triclinic Ga₅Os₃Y₄ (#2) | r2SCAN | volumetric mass density: 9.64 g/cm3 | energy above the lowest-energy combination of other phases: 82 meV/atom | E_coh per atom: 5.11 eV atom⁻¹ | total DOS at the Fermi energy: 0.59 per eV per atom
Sc3AlC4 (Immm) | r2SCAN | volumetric mass density: 3.77 g/cm3 | E_coh per atom: 6.33 eV atom⁻¹ | total DOS at the Fermi energy: 0.22 per eV per atom
trigonal Zr₂NH₃ (#164) | r2SCAN | volumetric mass density: 6.37 g/cm3 | energy above the lowest-energy combination of other phases: 127 meV/atom | total DOS at the Fermi energy: 0.30 per eV per atom
YCrO4 (I41/amd) | PBE | volumetric mass density: 4.22 g/cm3 | energy above the lowest-energy combination of other phases: -42 meV/atom | E_coh per atom: 6.11 eV atom⁻¹ | total DOS at the Fermi energy: 0.76 per eV per atom
hexagonal H₃SiAsO₆ (#173) | r²SCAN+rVV10 | volumetric mass density: 3.72 g/cm3 | energy above the lowest-energy combination of other phases: 53 meV/atom | E_coh per atom: 4.54 eV atom⁻¹
rhombohedral RbGeCl₃ (#160) | r²SCAN+rVV10 | volumetric mass density: 2.98 g/cm3 | energy above the lowest-energy combination of other phases: 36 meV/atom | E_coh per atom: 3.29 eV atom⁻¹
trigonal RuMnNaBr₆ (#149) | r²SCAN+U+rVV10 | volumetric mass density: 4.50 g/cm3 | energy above the lowest-energy combination of other phases: 42 meV/atom
zircon-type NbBO₄ | r2SCAN | volumetric mass density: 5.23 g/cm3 | energy above the lowest-energy combination of other phases: -53 meV/atom | E_coh per atom: 6.80 eV atom⁻¹ [expt.: density 5.27 g/cm³ (zircon type, X-ray density)]
rhombohedral ZrCdF₆ (#148) | r2SCAN | volumetric mass density: 3.90 g/cm3 | E_coh per atom: 4.94 eV atom⁻¹
trigonal Ca₂SCl₂ (#164) | r²SCAN+rVV10 | volumetric mass density: 2.39 g/cm3 | energy above the lowest-energy combination of other phases: 19 meV/atom | E_coh per atom: 4.69 eV atom⁻¹
orthorhombic Zr₂CaN₃ (#71) | PBEsol | volumetric mass density: 5.92 g/cm3 | total DOS at the Fermi energy: 0.21 per eV per atom
cubic RuLa₄S₃ (#221) | r2SCAN | volumetric mass density: 6.11 g/cm3 | energy above the lowest-energy combination of other phases: 48 meV/atom | E_coh per atom: 5.70 eV atom⁻¹ | total DOS at the Fermi energy: 0.70 per eV per atom
tetragonal Fe₂Sr₃O₄Cl₂ (#139) | r²SCAN+rVV10 | volumetric mass density: 4.74 g/cm3 | energy above the lowest-energy combination of other phases: 74 meV/atom | E_coh per atom: 5.18 eV atom⁻¹
Ba2NiTcO6 (P63mc) | r2SCAN | volumetric mass density: 6.51 g/cm3 | energy above the lowest-energy combination of other phases: -11 meV/atom | E_coh per atom: 5.42 eV atom⁻¹
CsCl-type BePd | r2SCAN | volumetric mass density: 8.62 g/cm3 | E_coh per atom: 4.53 eV atom⁻¹ | total DOS at the Fermi energy: 0.46 per eV per atom [expt.: density 8.54 g/cm³ (X-ray density)]
rhombohedral PbCaN₂ (#166) | r2SCAN | volumetric mass density: 7.96 g/cm3 | energy above the lowest-energy combination of other phases: 332 meV/atom | E_coh per atom: 3.75 eV atom⁻¹
α-AlF₃ | PBEsol | volumetric mass density: 3.158 g/cm3 | ⟨dNN⟩: 1.808 Å | unit-cell parameter a: 4.945 Å | unit-cell parameter c: 12.51 Å | mean distance between the aluminum site and the 6 closest atoms: 1.808 Å [expt.: density 3.1 g/cm³ (trigonal), a = 4.931, c = 12.446 Å (powder X-ray diffraction)]
Ti3Sb (P63/mmc) | r2SCAN | volumetric mass density: 6.261 g/cm3 | ⟨dNN⟩: 2.877 Å | unit-cell parameter a: 5.846 Å | unit-cell parameter c: 4.755 Å | mean distance between the antimony site and the 12 closest atoms: 2.930 Å
Zr6CuTe2 (P-62m) | r2SCAN | volumetric mass density: 7.43 g/cm3 | energy above the lowest-energy combination of other phases: -47 meV/atom | E_coh per atom: 5.32 eV atom⁻¹ | total DOS at the Fermi energy: 0.47 per eV per atom
double perovskite NbLuBa₂O₆ | r2SCAN | volumetric mass density: 7.19 g/cm3 | energy above the lowest-energy combination of other phases: -85 meV/atom | E_coh per atom: 6.60 eV atom⁻¹
orthorhombic Zn₂CaBa (#26) | r2SCAN | volumetric mass density: 3.98 g/cm3 | energy above the lowest-energy combination of other phases: 51 meV/atom | E_coh per atom: 1.95 eV atom⁻¹ | total DOS at the Fermi energy: 0.73 per eV per atom
orthorhombic WCs₂O₃Te (#36) | r²SCAN+rVV10 | volumetric mass density: 4.94 g/cm3 | energy above the lowest-energy combination of other phases: 40 meV/atom | E_coh per atom: 4.95 eV atom⁻¹
rhombohedral CuSrRbC₄ (#160) | r2SCAN | volumetric mass density: 2.46 g/cm3 | energy above the lowest-energy combination of other phases: 329 meV/atom | E_coh per atom: 5.02 eV atom⁻¹
Cs2Hg3I6Br2 (Cm) | r2SCAN | volumetric mass density: 4.89 g/cm3 | energy above the lowest-energy combination of other phases: 10 meV/atom | E_coh per atom: 1.87 eV atom⁻¹